Experimentally, PdSe2 (Pbca) has a thermal conductivity of 25.35 W/(m K) (nanostructure, 7.2 nm, in the basal plane, 295 K, micro-Raman thermometry) and a thermal conductivity of 9.4 W/(m K) (nanostructure, 9.6 nm, in the basal plane, 295 K, suspended thermal bridge).
Q: What does r2SCAN give for monoclinic PdSe2 (palladium diselenide) (C2/c, No. 15)?
A: The r2SCAN phonon thermal conductivity in the a direction at 300 K from Boltzmann transport theory is 8.51 W/(m K), the κ_L along b at 300 K (r2SCAN, phonon BTE) is 4.92 W/(m K), the lattice thermal conductivity along the c axis at 300 K (BTE, r2SCAN) is 10.96 W/(m K), the Λ at κ_cum/κ_L = 0.5 (r2SCAN phonon BTE, 300 K) is 47.6 nm, the mean κ_lat at 300 K with no phonon–isotope scattering (r2SCAN phonon BTE) is 8.61 W/(m K) and the four-phonon scattering fraction for heat-carrying modes at 300 K from the Boltzmann transport equation with r2SCAN is 8.0 %.

Task: estimate the r2SCAN+rVV10 result for tetragonal Mg2CdZnS4 (I-42m, No. 121).
Answer: r2SCAN phonon thermal conductivity in the a direction at 300 K from Boltzmann transport theory 10.48 W/(m K), κ_L along b at 300 K (r2SCAN, phonon BTE) 10.48 W/(m K), lattice thermal conductivity along the c axis at 300 K (BTE, r2SCAN) 7.87 W/(m K), Λ at κ_cum/κ_L = 0.5 (r2SCAN phonon BTE, 300 K) 130.3 nm, mean κ_lat at 300 K with no phonon–isotope scattering (r2SCAN phonon BTE) 9.88 W/(m K) and four-phonon scattering fraction for heat-carrying modes at 300 K from the Boltzmann transport equation with r2SCAN 11.4 %

Q: What does r2SCAN give for huanzalaite (magnesium wolframate)?
A: The r2SCAN phonon thermal conductivity in the a direction at 300 K from Boltzmann transport theory is 6.90 W/(m K), the κ_L along b at 300 K (r2SCAN, phonon BTE) is 5.29 W/(m K), the lattice thermal conductivity along the c axis at 300 K (BTE, r2SCAN) is 10.20 W/(m K), the Λ at κ_cum/κ_L = 0.5 (r2SCAN phonon BTE, 300 K) is 30.0 nm, the mean κ_lat at 300 K with no phonon–isotope scattering (r2SCAN phonon BTE) is 7.54 W/(m K) and the four-phonon scattering fraction for heat-carrying modes at 300 K from the Boltzmann transport equation with r2SCAN is 4.0 %.

Q: What does r2SCAN give for CaGeO3 wollastonite (P-1)?
A: The r2SCAN phonon thermal conductivity in the a direction at 300 K from Boltzmann transport theory is 2.87 W/(m K), the κ_L along b at 300 K (r2SCAN, phonon BTE) is 2.73 W/(m K), the lattice thermal conductivity along the c axis at 300 K (BTE, r2SCAN) is 2.31 W/(m K), the Λ at κ_cum/κ_L = 0.5 (r2SCAN phonon BTE, 300 K) is 39.0 nm, the mean κ_lat at 300 K with no phonon–isotope scattering (r2SCAN phonon BTE) is 2.66 W/(m K) and the four-phonon scattering fraction for heat-carrying modes at 300 K from the Boltzmann transport equation with r2SCAN is 18.4 %.

Q: What does r2SCAN give for trigonal Ca3Ag2Zn2P4 (P-3m1, No. 164) (remark: without scattering by electrons)?
A: The r2SCAN phonon thermal conductivity in the a direction at 300 K from Boltzmann transport theory is 2.57 W/(m K), the κ_L along b at 300 K (r2SCAN, phonon BTE) is 2.57 W/(m K), the lattice thermal conductivity along the c axis at 300 K (BTE, r2SCAN) is 1.45 W/(m K), the mean κ_lat at 300 K with no phonon–isotope scattering (r2SCAN phonon BTE) is 2.22 W/(m K) and the largest principal value of the r2SCAN BTE lattice thermal conductivity tensor at 300 K is 2.57 W/(m K).

Task: estimate the r2SCAN result for LBGO stillwellite (P3_1, No. 144).
Answer: r2SCAN phonon thermal conductivity in the a direction at 300 K from Boltzmann transport theory 2.66 W/(m K), κ_L along b at 300 K (r2SCAN, phonon BTE) 2.66 W/(m K), lattice thermal conductivity along the c axis at 300 K (BTE, r2SCAN) 4.83 W/(m K), Λ at κ_cum/κ_L = 0.5 (r2SCAN phonon BTE, 300 K) 31.0 nm, mean κ_lat at 300 K with no phonon–isotope scattering (r2SCAN phonon BTE) 3.42 W/(m K) and four-phonon scattering fraction for heat-carrying modes at 300 K from the Boltzmann transport equation with r2SCAN 8.8 %

Q: What does r2SCAN give for chalcopyrite silver aluminum ditelluride?
A: The r2SCAN phonon thermal conductivity in the a direction at 300 K from Boltzmann transport theory is 1.67 W/(m K), the κ_L along b at 300 K (r2SCAN, phonon BTE) is 1.67 W/(m K), the lattice thermal conductivity along the c axis at 300 K (BTE, r2SCAN) is 1.57 W/(m K), the Λ at κ_cum/κ_L = 0.5 (r2SCAN phonon BTE, 300 K) is 68.7 nm, the mean κ_lat at 300 K with no phonon–isotope scattering (r2SCAN phonon BTE) is 1.65 W/(m K) and the four-phonon scattering fraction for heat-carrying modes at 300 K from the Boltzmann transport equation with r2SCAN is 23.7 %.

Task: estimate the r2SCAN result for Zn5SeS4 (I-4m2).
Answer: r2SCAN phonon thermal conductivity in the a direction at 300 K from Boltzmann transport theory 19.56 W/(m K), κ_L along b at 300 K (r2SCAN, phonon BTE) 19.56 W/(m K), lattice thermal conductivity along the c axis at 300 K (BTE, r2SCAN) 14.89 W/(m K), Λ at κ_cum/κ_L = 0.5 (r2SCAN phonon BTE, 300 K) 219.4 nm, mean κ_lat at 300 K with no phonon–isotope scattering (r2SCAN phonon BTE) 18.89 W/(m K) and four-phonon scattering fraction for heat-carrying modes at 300 K from the Boltzmann transport equation with r2SCAN 15.0 %

Task: estimate the r2SCAN result for monoclinic Ba6In2O (P2_1/c, No. 14) (remark: without scattering by electrons or spins; metallic, and in good metals electrons carry most of the heat; the lattice part leaves out scattering by electrons, so may be too high).
Answer: r2SCAN phonon thermal conductivity in the a direction at 300 K from Boltzmann transport theory 0.36 W/(m K), κ_L along b at 300 K (r2SCAN, phonon BTE) 0.34 W/(m K), lattice thermal conductivity along the c axis at 300 K (BTE, r2SCAN) 0.33 W/(m K), mean κ_lat at 300 K with no phonon–isotope scattering (r2SCAN phonon BTE) 0.34 W/(m K) and largest principal value of the r2SCAN BTE lattice thermal conductivity tensor at 300 K 0.36 W/(m K)

Task: estimate the r2SCAN result for hexagonal Ca3GeO5 (P6_3mc, No. 186).
Answer: r2SCAN phonon thermal conductivity in the a direction at 300 K from Boltzmann transport theory 4.37 W/(m K), κ_L along b at 300 K (r2SCAN, phonon BTE) 4.37 W/(m K), lattice thermal conductivity along the c axis at 300 K (BTE, r2SCAN) 4.26 W/(m K), Λ at κ_cum/κ_L = 0.5 (r2SCAN phonon BTE, 300 K) 21.6 nm, mean κ_lat at 300 K with no phonon–isotope scattering (r2SCAN phonon BTE) 4.37 W/(m K) and four-phonon scattering fraction for heat-carrying modes at 300 K from the Boltzmann transport equation with r2SCAN 6.2 %

Task: estimate the r2SCAN result for AgBS2 (I-42d).
Answer: r2SCAN phonon thermal conductivity in the a direction at 300 K from Boltzmann transport theory 2.92 W/(m K), κ_L along b at 300 K (r2SCAN, phonon BTE) 2.92 W/(m K), lattice thermal conductivity along the c axis at 300 K (BTE, r2SCAN) 2.42 W/(m K), Λ at κ_cum/κ_L = 0.5 (r2SCAN phonon BTE, 300 K) 7.8 nm, mean κ_lat at 300 K with no phonon–isotope scattering (r2SCAN phonon BTE) 2.80 W/(m K) and four-phonon scattering fraction for heat-carrying modes at 300 K from the Boltzmann transport equation with r2SCAN 24.5 %

Task: estimate the r2SCAN+rVV10 result for triclinic AgZn3GaS5 (P1, No. 1).
Answer: r2SCAN phonon thermal conductivity in the a direction at 300 K from Boltzmann transport theory 5.52 W/(m K), κ_L along b at 300 K (r2SCAN, phonon BTE) 3.95 W/(m K), lattice thermal conductivity along the c axis at 300 K (BTE, r2SCAN) 4.22 W/(m K), Λ at κ_cum/κ_L = 0.5 (r2SCAN phonon BTE, 300 K) 203.9 nm, mean κ_lat at 300 K with no phonon–isotope scattering (r2SCAN phonon BTE) 4.63 W/(m K) and four-phonon scattering fraction for heat-carrying modes at 300 K from the Boltzmann transport equation with r2SCAN 16.4 %